Simulation summary

GeSiO4 in P3_121 by r²SCAN + SOC -> valence-band spin splitting 0.00 meV, spin-splitting energy ΔE (CB) 0.00 meV
Ti4C2SbP in P-6m2 by r2SCAN -> DOS at the Fermi level (SOC included) 0.55 per eV per atom
V2Mo6Cr in P-3m1 by r2SCAN -> Vzz(V) 0.00 ×10²¹ V/m², Vzz(Cr) -0.12 ×10²¹ V/m², asymmetry parameter η of the Cr EFG tensor 0.00, magnitude of CQ(Cr) 0.426 MHz, highest Cr NQR frequency 0.213 MHz
Sn7Pt2Sr3 in Cmmm by r2SCAN -> spectral width of the indefinite-permittivity range 0.00 eV, mean imaginary dielectric constant ε₂ due to interband transitions at wavelengths of 800 to 2500 nm 33
InGaPSb in Pmmm by HSE06 -> electronic density of states near the Fermi level (within about 0.2 eV) 0.389 states/eV per atom, Fermi-surface average of vF 10.55 10⁵ m/s
Y4GeSbTe2 in P2/m by r²SCAN+rVV10 -> plasma frequency 3.51 eV, root mean square (RMS) electron velocity on the Fermi surface 7.32 ×10⁵ m/s, ρ0λ product 29.5 ×10⁻¹⁶ Ω m², lowest free-carrier plasma energy 3.37 eV, maximum plasma energy ħω_p 3.64 eV, ρ0λ along the best axis 28.3 ×10⁻¹⁶ Ω m²
silicon(IV) oxide in I-43m by r2SCAN -> calculated direct band gap 6.68 eV; vs experimental value: SiO2 (P42/mnm): optical gap 8.75 eV (single crystal, 290 K, optical absorption threshold)
TaPdAcO6 in P-31c by r2SCAN -> average Bader volume of Pd 11.0 Å3, average Bader volume of Ac 22.6 Å3, average Bader volume of Ta 9.0 Å3, average Bader volume of O 14.5 Å3
Co3Ru2Si10 in R-3m, at 10 GPa by vdW-DF-C09 -> calculated energy gap 0.00 eV
RhSbAs in P2_1/c by HSE06 + SOC -> intrinsic S at 300 K 173 uV/K, intrinsic S at 600 K 123 uV/K, intrinsic S at 900 K 93 uV/K
rock-salt LiI(110)/cubic Lu2O3(110) stack by r²SCAN+rVV10 with HSE06 band edges -> valence band offset Ev(film) − Ev(substrate) 1.20 eV, conduction band offset Ec(film) − Ec(substrate) 0.446 eV
RbLuTe2 in R-3m by LDA -> cell volume per atom 33.2 A^3/atom
Sc2CeRb2Se6 in C2/m by r²SCAN+rVV10 shifted to the HSE06 gap -> static index of refraction (electronic only) 2.39, electronic contribution to the dielectric constant 5.69, refractive index at a wavelength of 589 nm 2.70, birefringence Δn at long wavelengths 0.284, 589 nm birefringence 0.543, direct optical absorption onset E_onset at 1 μm⁻¹ 2.34 eV
Mn2Ca2SbAsH2 in P2_1/m, 2 + 2 superlattice by SevenNet-l3i5 (machine-learned potential) (remark: not the ground state) -> bulk modulus K 27 GPa
AlRu6Sc5 in Immm by r2SCAN -> (ρλ)_max (worst transport axis) 15.1 ×10⁻¹⁶ Ω m²
Hf2YN3 in P-3m1 by PET-OMAD-S (machine-learned potential) -> isotropic shear modulus μ (Hill approximation) 157.8 GPa, Young's modulus (Voigt–Reuss–Hill average) 386.4 GPa, elastic constant C11 436.7 GPa, elastic constant C12 123.0 GPa, elastic constant C13 148.4 GPa, elastic constant C33 388.9 GPa
alpha-FeP4 in P21/c, (001) surface, ending in P over 2 P and P, from the bulk band edges by r2SCAN -> E_vac − E_VBM 5.38 eV
Th3P4-type trihafnium tetranitride, (211)-oriented surface by r2SCAN (remark: may be polar) -> surface formation energy 2.21 J/m2
La4GaTe3 in P2/c by HSE06 -> calculated fundamental gap including spin–orbit effects 0.00 eV
Ti3C2N in Immm by r2SCAN -> orbital-resolved DOS at EF for Ti 3d (eV⁻¹ per Ti atom) 0.38, orbital-resolved DOS at EF for C 2p (eV⁻¹ per C atom) 0.11, orbital-resolved DOS at EF for N 2p (eV⁻¹ per N atom) 0.098
Al4AgPt3Y2 in P-4m2 by r2SCAN -> real part of the dielectric function at 633 nm -9.7, imaginary part of the dielectric constant at a wavelength of 633 nm 13
YPdAg2 in I4/mmm by r2SCAN -> ⟨q_Bader⟩(Y) 1.70 e, ⟨q_Bader⟩(Pd) -0.90 e, ⟨q_Bader⟩(Ag) -0.40 e
LiHF in Fmmm by r²SCAN+rVV10 -> cell volume per atom 8.3 A^3/atom
Al5Pd3Mg2 in Cmc2_1 by r2SCAN -> NN Pd–Al separation 2.51 Å, NN Mg–Pd separation 2.71 Å
Pt3Hf2 in I4/mmm by r2SCAN -> (ρλ)_max (worst transport axis) 18.7 ×10⁻¹⁶ Ω m²
Zn2PtRh in Fm-3m by r2SCAN -> shear modulus μ 79.5 GPa, E 211 GPa, transverse contraction ratio 0.32, theoretical density 13.1 g cm⁻³, B 200 GPa, universal anisotropic index 0.73
Mo3V4 in R-3m by r2SCAN -> enthalpy of formation -0.12 eV atom⁻¹
Ni31Si12 in P321, (10-11)-oriented surface, no spin by r2SCAN -> surface formation energy 2.29 J/m2
Zn0.375Cd0.1875Mg0.4375Se/Zn0.8125Mg0.1875Se0.8125Te0.1875 heterojunction on a (001) GaAs substrate by HSE06 + SOC -> conduction band offset Ec(second layer) − Ec(first layer) 0.188 eV, valence band offset Ev(first layer) − Ev(second layer) -0.524 eV, calculated band gap Eg of the first layer 2.515 eV, calculated band gap Eg of the second layer 2.179 eV
OsLiF6 in R-3 by r²SCAN+rVV10 -> maximum local spin moment 2.280 Bohr magnetons
Ca2Rh12Si7 in P-6 by r2SCAN -> L* 79, CIELAB a* 1, CIE b* 2, chroma in the CIE L*a*b* colour space 2
Cu6BiO8Br in Fm-3m by r2SCAN -> NN Cu–O separation 1.93 Å, NN Bi–O separation 2.27 Å, NN Cu–Br separation 3.27 Å